Simulation summary

r2SCAN predicts that Zn8Ga in #162 has a mean atomic volume of 15.0 Å3/atom. r2SCAN+rVV10 predicts that Li2V5F12 in C2/m has a ρ_calc of 3.75 g/cc, a formation energy with respect to competing phases of 27 meV atom⁻¹ and a cohesive energy of 5.09 eV/atom. PBEsol, from the Fermi surface gives Li3SrGeN2 in #11 a directionally averaged Drude plasma energy of 2.85 eV. LDA predicts that L12 scandium trialuminide (at 10 GPa) has a calculated band-gap energy of 0.00 eV. PBEsol predicts that MoCu2Al in #216 (constrained to the NiCu2Al lattice) has a nearest-neighbor distance averaged over all atoms of 2.466 Å and an average distance from the Mo site to its 8 nearest neighbors of 2.466 Å. PBE gives zinc metaphosphate in #98 a ρ_calc of 1.45 g/cc, a formation energy with respect to competing phases of 40 meV atom⁻¹ and a cohesive energy of 4.94 eV/atom. Experiment gives ZnP2O6 (amorphous) a density of 2.88 g/cm³ (melt-quenched glass). PBE+D3(BJ) predicts that a 2D sheet of Bi2Sb2SeTe5 in #6 (1 monolayer) has a cleavage energy Ecl of 0.43 J m-2. r2SCAN+rVV10 predicts that Sr2NbO4 in #64 has an E_form of -3.10 eV/atom. revPBE+D3(BJ) predicts that alpha-quartz silica in #152 has a mean atomic volume of 12.3 Å3/atom. Experiment gives it a volume of 12.56 Å³/atom (diffraction). PBEsol gives MgGeO2 in R-3m a min. optical phonon freq. at Γ (imag. as negative) of -100.6 cm^-1. r2SCAN gives LiZn2 in #227 a solar absorptance of a flat surface of 24 %, a −ε′/ε″ (250 nm) of 1.57, a reflectance at 250 nm of 65 %, a visible light transmittance of a film 10 nm thick of 20 % and a reflectance contrast between polarisations at 250 nm of 0 points. r2SCAN gives K2MnS2 in #72 a calculated minimum direct band gap of 2.93 eV. PBE0@PBE predicts that ordered Ge0.5Si0.5C in #160 (biaxially strained by +2% in the (0001) plane) has a calculated smallest direct gap of 3.580 eV. r2SCAN+rVV10 gives RbAuSnPo3 in #103 a rigidity modulus of 8 GPa and a Young's modulus of 21 GPa. DD-RSH-CAM gives rock salt magnesium sulfide a calculated band-gap energy of 4.48 eV. r2SCAN predicts that lead bromochloride in #216 has an E_form of -1.20 eV/atom. PET-OMat-S (machine-learned potential) predicts that Pd2CuIn in #156 has an elastic constant C44 of 41.52 GPa, a Poisson's ratio (Voigt–Reuss–Hill average) of 0.379, a longitudinal wave speed cL in a polycrystal of 3.874 km/s, an isotropic aggregate VS of 1.711 km/s and a Debye temperature ΘD from the average sound velocity of 226.2 K. an optimally tuned hybrid (PBE-based) gives rutile tin dioxide in #136 a tuned short-range Hartree–Fock exchange fraction of 25.4 % and a quadratic spread of the Wannier function used to tune the functional of 0.85 Å². r2SCAN+rVV10 gives potassium dichloroiodate in #205 a mean atomic volume of 32.0 Å3/atom. In the lab, KICl2 (P21/c) shows a volume of 33.47 Å³/atom (diffraction). PBEsol predicts that B1 silicon carbide has an electronic density of states near the Fermi level (within about 0.2 eV) of 0.136 states/eV per atom and an energy difference ΔE with respect to the wurtzite phase of 651.6 meV atom⁻¹. r2SCAN+rVV10 gives K2Na(OH)3·6H2O in #35 a mean atomic volume of 8.5 Å3/atom. r2SCAN predicts that KMn2P2 in #139 has a rigidity modulus of 26 GPa and a Young's modulus of 60 GPa. PBEsol gives SrGaSiH in #156 (remark: doubtful: the gap is so narrow that the bands may be inverted) an electron band mass of 0.29 m₀. vdW-DF3-opt2 predicts that AgBiTeI2 in P3m1 has a net magnetic moment μ of 0.00 μB per atom. r2SCAN+D3 predicts that SbAsBr6 in #146 has a calculated band-gap energy of 2.83 eV. r2SCAN gives LiCaCuSi2 in #119 an E_form of -0.38 eV/atom. PBEsol+DMFT at 600 K gives Ra2CrWO6 in #139 (double counting: following, kelvin: 600) a smaller of the magnetic-ion shares of the valence and conduction band edge states in DMFT, taken as 0 when no gap exists or a wide band sets it of 12 %. a learned potential, harmonic, on a structure that the potential relaxed and DFT didn't predicts that Ca3B3AsH12 in #215 has a minimum optical mode frequency at Γ from a machine-learning force field (MLFF, imaginary modes negative) of 117 cm^-1, a highest zone-centre mode wavenumber from an ML force field neglecting LO/TO splitting of 2490 cm^-1, a lowest cell-doubling zone-boundary phonon frequency (MLIP, imaginary modes shown as negative) of 65 cm^-1, a largest imaginary phonon frequency from a machine-learning potential (given as negative, 0 if none) of 0 cm^-1, a highest phonon wavenumber calculated with a machine-learning force field of 2501 cm^-1 and an average vibrational frequency calculated with a machine-learned force field of 969 cm^-1. HSE06@PBE predicts that La3BiO4Cl4 in #107 has a calculated band-gap energy of 5.24 eV. r2SCAN+rVV10 gives monoclinic AlNbO4 in C2/m an E_form of -3.13 eV/atom. PBE gives CuB6S2 in #12 a ρ_calc of 3.28 g/cc, a formation energy with respect to competing phases of 45 meV atom⁻¹ and a cohesive energy of 5.35 eV/atom. r2SCAN+rVV10 gives Rb2CaSnPo4 in P2/m a rigidity modulus of 11 GPa and a Young's modulus of 29 GPa.